formula & space group & case & functional & remark & result & experiment \\
\hline
RbO$_8$F$_6$ & P$\bar{1}$, No. 2 & - & r2SCAN+rVV10 & - & mean atomic volume 14.2 A^3/atom & - \\
Ag$_2$Ga$_4$Al$_3$ intermetallic & C2/m, No. 12 & - & r2SCAN & - & Ag 4d orbital occupancy per atom 9.7; barycentre of the filled part of the Ag 4d band referenced to the Fermi energy -5.60 eV; Ga 4s orbital occupancy per atom 1.2; barycentre of the filled part of the Ga 4s band referenced to the Fermi energy -5.89 eV; Ga 4p orbital occupancy per atom 2.0; barycentre of the filled part of the Ga 4p band referenced to the Fermi energy -3.69 eV & - \\
K$_2$HgSe (potassium mercury selenide) & Fm$\bar{3}$m, No. 225 & - & PET-MAD-S 1.6 (machine-learned potential) & without LO-TO splitting & highest phonon wavenumber at q = 0 (without LO–TO splitting) 122 cm⁻¹ & - \\
LiTeF$_5$ & Cc, No. 9 & - & r2SCAN shifted to the HSE06 gap & - & zero-frequency electronic refractive index 1.52; high-frequency dielectric constant 2.30; real part of the complex refractive index at 589 nm 1.53; static electronic birefringence 0.087; optical anisotropy Δn (589 nm) 0.093; constringence 48 & - \\
TlBiCdCl$_6$ (thallium bismuth cadmium chloride) & P$\bar{3}$1c, No. 163 & - & r2SCAN shifted to the HSE06 gap + spin-orbit coupling & - & direct absorption onset at α = 1 μm⁻¹ 3.22 eV; calculated energy difference ΔE (absorption onset minus band gap) 0.01 eV; direct absorption onset at α = 10 μm⁻¹ 3.60 eV; optical absorption coefficient for vertical transitions at a wavelength of 589 nm 0.00 per μm; limiting efficiency of a 0.5-micrometre-thick solar cell based on the direct absorption spectrum 2.6 % & - \\
NiBrCl2 & P-1 & - & r2SCAN+U+rVV10 shifted to the HSE06 gap & - & zero-frequency electronic refractive index 1.90; high-frequency dielectric constant 3.59; real part of the complex refractive index at 589 nm 1.98; static electronic birefringence 0.263; optical anisotropy Δn (589 nm) 0.340; direct absorption onset at α = 1 μm⁻¹ 2.31 eV & - \\
chalcopyrite cadmium silicon arsenide & - & - & Meep, on r2SCAN with the gap of HSE06 & - & extinction ratio of the wire-grid polariser at a wavelength of 193 nm 20.5 dB; transmittance of the wire-grid polariser at a wavelength of 193 nm 33 % & - \\
Cu$_4$TiS$_4$ (copper titanium sulfide) & I$\bar{4}$2m, No. 121 & neutral missing S atom (VS), S-rich conditions & r2SCAN & - & formation energy of the unrelaxed defect 4.65 eV; net moment change 0.0 μB & - \\
hexagonal close-packed argon & - & - & r2SCAN+rVV10 & - & average atomic basin volume of argon from Bader analysis 33.8 Å³ & - \\
Hf$_6$In$_2$N (hafnium indium nitride) & Fm$\bar{3}$m, No. 225 & - & r2SCAN & - & G 46 GPa; elastic modulus 123 GPa & - \\
TaC (100) [Fm$\bar{3}$m]/Bi$_2$Al$_4$O$_9$ (100) [Pbam], lattice match 2 & - & - & r2SCAN+rVV10 with HSE06 band edges & this method failed a lab check: a barrier's change between two metals on one substrate & n-type SBH 1.63 eV; p-type SBH 2.23 eV & - \\
AlMnCa2Se5 & Cmc2_1, no. 36 & at 300 K & r2SCAN & - & Λ$_{median}$ of heat-carrying phonons 5.3 nm; median group velocity of heat-carrying phonons 1.7 km/s; median τ$_{ph}$ (heat carriers) 3.4 ps & - \\
Na$_4$Cr$_3$VSe$_8$ (sodium chromium vanadium selenide) & R$\bar{3}$m, No. 166 & - & r2SCAN shifted to the HSE06 gap & - & calculated energy difference ΔE (absorption onset minus band gap) 0.00 eV; optical absorption coefficient for vertical transitions at a wavelength of 589 nm 4.0 per μm; limiting efficiency of a 0.5-micrometre-thick solar cell based on the direct absorption spectrum 33.0 % & - \\
CaAl2Si2-type Mg$_2$BaAs$_2$ & - & (10$\bar{1}$1) facet, top layer Mg, then As, from the bulk band edges & HSE06 & - & valence band maximum below the vacuum level 3.91 eV & - \\
Rb$_3$CePm$_2$Se$_6$ (rubidium cerium promethium selenide) & C2/m, No. 12 & - & r2SCAN+rVV10 & - & net magnetic moment excluding Pm 4f moments 1 μB per formula unit; magnetisation without the promethium 4f contribution 0.030 T & - \\
Ag$_3$Zn$_4$Al$_4$ intermetallic & P$\bar{1}$, No. 2 & - & r2SCAN & - & mean atomic volume 15.7 A^3/atom & - \\
RbVBr$_3$ (rubidium vanadium bromide) & P$\bar{3}$c1, No. 165 & - & HSE06 & - & calculated band-gap energy 4.11 eV & - \\
PtS & P42/mmc & - & r2SCAN & - & G 35.7 GPa; elastic modulus 99.0 GPa; ν 0.39; mass density 10.1 g/cc; bulk modulus of elasticity 136 GPa; universal anisotropy 2.9 & density 10.254 g/cm³ (cooperite, 298 K, X-ray diffraction) \\
K3RbGe2As4 & Cm & -1% uniaxial strain along [100] & r2SCAN & doubtful & static k value 10.7 & - \\
Cs$_2$VF$_4$ (cesium vanadium fluoride) & I4/mmm, No. 139 & - & r2SCAN+U & - & rms vibrational amplitude of cesium along a single axis at T = 0 K 0.044 Å; rms vibrational amplitude of vanadium along a single axis at T = 0 K 0.042 Å; rms vibrational amplitude of fluorine along a single axis at T = 0 K 0.068 Å & - \\
Sr$_2$PoBr$_2$ & P$\bar{3}$m1, No. 164 & - & r2SCAN + spin-orbit coupling & - & valence-band spin splitting 0.00 meV; spin-splitting parameter α of the valence band 0.00 eV Å; energy separation of the spin-split conduction bands 0.00 meV; spin-splitting parameter α of the conduction band 0.00 eV Å & - \\
Tl$_5$NpS$_4$ (thallium neptunium sulfide) & C2/m, No. 12 & - & HSE06 & - & calculated minimum vertical gap between the valence and conduction bands 0.72 eV & - \\
Mg$_3$ZrFe$_8$ intermetallic & R3m, No. 160 & - & r2SCAN & - & net spin moment 1.50 μB per atom & - \\
Ba$_2$Si$_5$N$_8$ & Pmn2$_1$, No. 31 & - & r2SCAN & - & maximum phonon frequency 1169 cm⁻¹; frequency of the uppermost LO branch as q → 0 1169 cm⁻¹; phonon band center 517 cm⁻¹; first-moment Debye temperature 992 K; largest phonon DOS gap 9 cm⁻¹; zero-point energy 96.2 meV per atom & - \\
ZnSiAsP & I2$_1$2$_1$2$_1$, No. 24 & - & r2SCAN & - & temperature derivative of the energy gap at 300 K -0.27 meV/K; zero-point renormalization of the band gap -57 meV; band gap renormalization at 300 K -110 meV; E$_g$(300 K) − E$_g$(0 K) -53 meV; orientationally averaged clamped-ion permittivity 10.20 & - \\
NbSe2Br2 & P-1 & - & r2SCAN+rVV10 & - & hole effective mass m$_h$* at 3° from [001] 1.0 mₑ; hole mass m$_h$ at 25° off the b-axis 4.0 mₑ; hole effective mass at 8° from the a* axis 6.5 mₑ & - \\
Rh$_3$Ni$_3$Ru$_2$Al$_8$ intermetallic & P4/mmm, No. 123 & 50% unlike-species pairs, P4/mmm ordering & HSE03+SOC & - & calculated band-gap energy 0.00 eV & - \\
rubidium tetraphenylborate & I$\bar{4}$2m, No. 121 & - & r2SCAN & - & refractive index for light polarized perpendicular to the c axis 1.656; n$_c$ 1.640 & - \\
Ca$_2$Cu$_6$P$_5$ (calcium copper phosphide) & I4/mmm, No. 139 & -2.4% (001) biaxial strain, out-of-plane dimension fixed & r2SCAN & - & average nearest-neighbor distance 2.395 Å; shortest P–X distance (X in the first shell) 2.219 Å; maximum first-shell bond length around phosphorus 2.351 Å & - \\
alpha-manganese arsenide & - & - & r2SCAN & - & G 44.5 GPa; elastic modulus 110 GPa; ν 0.24; mass density 6.21 g/cc; bulk modulus of elasticity 69.2 GPa; universal anisotropy 0.34 & density 6.18 g/cm³, bulk modulus 28.8 GPa (single crystal, Reuss value from compliances measured by Dörfler and Bärner) \\
MnNi3 & Pmmn & - & r2SCAN & - & formation enthalpy -0.13 eV per atom & - \\
Al$_{0.25}$Ga$_{0.75}$As$_{0.875}$Sb$_{0.125}$/Al$_{0.1875}$Ga$_{0.8125}$As heterostructure, strained to GaAs (001) & - & - & HSE06 + spin-orbit coupling & - & conduction band offset (Al$_{0.1875}$Ga$_{0.8125}$As relative to Al$_{0.25}$Ga$_{0.75}$As$_{0.875}$Sb$_{0.125}$) -0.0855 eV; valence band offset (Al$_{0.25}$Ga$_{0.75}$As$_{0.875}$Sb$_{0.125}$ relative to Al$_{0.1875}$Ga$_{0.8125}$As) 0.195 eV; calculated E$_g$(Al$_{0.25}$Ga$_{0.75}$As$_{0.875}$Sb$_{0.125}$) 1.42 eV; calculated E$_g$(Al$_{0.1875}$Ga$_{0.8125}$As) 1.53 eV & - \\